Calculated properties

Crystal & Space group & observed & Functional & Remark & Enthalpy of formation [eV atom⁻¹] \\
\hline
TiCu$_6$Al$_6$ & Immm, No. 71 & - & PET-OMat-S (machine-learned potential) & - & -0.28 \\
Rb$_4$TeSe & P2$_1$/m, No. 11 & - & r²SCAN+rVV10 & - & -1.23 \\
EuIrGe$_3$ & I4mm, No. 107 & - & r2SCAN & - & -0.64 \\
W$_3$Cu$_2$ & I4/mmm, No. 139 & - & HSE06 & - & 0.43 \\
Cs$_2$KGdI$_6$ & Fm-3m, No. 225 & - & r²SCAN+rVV10 & - & -1.68 \\
MnPd$_2$PtO$_6$ & Cmmm, No. 65 & - & OFR2 & - & -0.86 \\
Nb & P6$_3$/mmc, No. 194 & - & r2SCAN & - & 0.14 \\
SrCa$_2$LaNi & P4/mmm, No. 123 & - & SevenNet-l3i5 (machine-learned potential) & - & -0.05 \\
BaSrAs$_2$O$_6$ & Cm, No. 8 & - & PBEsol & - & -1.99 \\
HgGaSeCl & P3m1, No. 156 & - & r²SCAN+rVV10 & - & -0.71 \\
Ni$_8$Mg & I4/mmm, No. 139 & - & SCAN+rVV10 & doubtful: it includes the strain energy of another functional's geometry & -0.01 \\
BiS$_2$ & C2/m, No. 12 & - & r²SCAN+rVV10 & - & -0.37 \\
Heusler Ni2TiGa & Fm-3m & formation enthalpy -170 kJ/mol, or -0.4405 eV/atom (298 K, direct reaction calorimetry) & BLYP & - & -0.47 \\
AgTaWO$_6$ & R3, No. 146 & - & r2SCAN & - & -2.25 \\
CaPb2Te3 & P-3m1 & - & PBEsol & - & -0.77 \\
Zr$_3$IrCuNiAl$_3$ & P-6, No. 174 & - & SOGGA & - & -0.68 \\